First-principles data

## Ti3ReNi2 (P4/mmm), +3% strain along the [100] axis, no transverse cell relaxation
hybrid DFT (HSE06) results
remark: without LO-TO splitting
highest zone-center phonon: 331 cm-1

## Zr2PdAs3 (P-4m2)
DFT (PBEsol) results
remark: without LO-TO splitting
highest zone-center phonon: 237 cm-1

## YbBr2 (Pbca)
r2SCAN+rVV10 results
remark: without LO-TO splitting
highest zone-center phonon: 167 cm-1

## Sc2S3 (Immm), on the lattice of Sc2Se3
DFT (r2SCAN) results
remark: without LO-TO splitting
highest zone-center phonon: 300 cm-1

## Ga2Se2Te (I41md), -4.5% biaxial strain in (110), no Poisson relaxation
DFT (r2SCAN) results
remark: without LO-TO splitting
highest zone-center phonon: 298 cm-1

## Rb3Al2(PO4)3 (Cmc21)
DFT (r2SCAN) results
remark: without LO-TO splitting
highest zone-center phonon: 1208 cm-1

## Nb3MoS8 (R3m), -3% biaxial strain in the (0001) plane
r2SCAN+D3(BJ) results
remark: without LO-TO splitting
highest zone-center phonon: 414 cm-1

## HfZrPt2Ga4 (Amm2), at 8 GPa
MACE-MPA-0 (machine-learned potential) results
remark: without LO-TO splitting
highest zone-center phonon: 254 cm-1

## LiTaWO6 (R3)
DFT (r2SCAN) results
remark: without LO-TO splitting
highest zone-center phonon: 989 cm-1

## Cu3AlS4 (I-42m)
hybrid DFT (HSE06) results
remark: without LO-TO splitting
highest zone-center phonon: 426 cm-1

## Mg2GaSbN4 (Pmn21)
DFT (r2SCAN) results
remark: without LO-TO splitting
highest zone-center phonon: 710 cm-1

## CaY3Ti4O12 (P1)
r2SCAN+U results
remark: without LO-TO splitting
highest zone-center phonon: 672 cm-1

## InGaAlN3 (P3m1)
DFT (r2SCAN) results
remark: without LO-TO splitting
highest zone-center phonon: 764 cm-1

## carbon diselenide (Pa-3), at 6 GPa
r2SCAN+rVV10 results
remark: without LO-TO splitting
highest zone-center phonon: 1321 cm-1

## CdInSbSe (R3m)
DFT (r2SCAN) results
remark: without LO-TO splitting
highest zone-center phonon: 188 cm-1

## Cd2Be2SSe3 (Amm2)
DFT (r2SCAN) results
remark: without LO-TO splitting
highest zone-center phonon: 500 cm-1

## MnCo (Pm-3m), (110) in-plane biaxial strain of +3.6%
MEAM (force field) results
remark: without LO-TO splitting
highest zone-center phonon: 239 cm-1

## Be5Te3Se2 (I-4m2)
DFT (r2SCAN) results
remark: without LO-TO splitting
highest zone-center phonon: 561 cm-1

## CdBe4S4Se (I-4m2)
DFT (PBEsol) results
remark: without LO-TO splitting
highest zone-center phonon: 625 cm-1

## CsAuSe3 (C2/c)
DFT (r2SCAN) results
remark: without LO-TO splitting
highest zone-center phonon: 237 cm-1
observed: highest zone-centre phonon 243 cm⁻¹ (powder, far-IR absorption)

## BiAlF6 (R-3)
DFT (PBEsol) results
remark: without LO-TO splitting
highest zone-center phonon: 589 cm-1

## lithium titanium pyrophosphate (P21)
r2SCAN+U results
remark: without LO-TO splitting
highest zone-center phonon: 1218 cm-1

## magnesium sesquicarbide (C2/m), (100) in-plane biaxial strain of +3%
WC results
remark: without LO-TO splitting
highest zone-center phonon: 1717 cm-1

## InGeSiP (Pmm2)
r2SCAN+rVV10 results
remark: without LO-TO splitting
highest zone-center phonon: 447 cm-1

## InAl4BiSb4 (Cm)
hybrid DFT (HSE06) results
remark: without LO-TO splitting
highest zone-center phonon: 319 cm-1

## CsNaTlBi (R3m)
MACE-MPA-0 (machine-learned potential) results
remark: without LO-TO splitting
highest zone-center phonon: 153 cm-1

## BiAlSbO6 (P-31c)
DFT (r2SCAN) results
remark: has imaginary modes; without LO-TO splitting
highest zone-center phonon: 671 cm-1

## Pr2ZrS5 (Pnma)
DFT (r2SCAN) results
remark: without LO-TO splitting
highest zone-center phonon: 337 cm-1

## BaVO2(PO4) (P21/c)
DFT (r2SCAN) results
remark: without LO-TO splitting
highest zone-center phonon: 1123 cm-1

## AgCuIn2Te4 (I-4), at 4 GPa
PET-MAD-S 1.6 (machine-learned potential) results
remark: without LO-TO splitting
highest zone-center phonon: 197 cm-1

## Cs2SN2 (R-3m)
BEEF-vdW results
remark: without LO-TO splitting
highest zone-center phonon: 2252 cm-1

## AgHg2GaS4 (I-42m)
DFT (r2SCAN) results
remark: without LO-TO splitting
highest zone-center phonon: 332 cm-1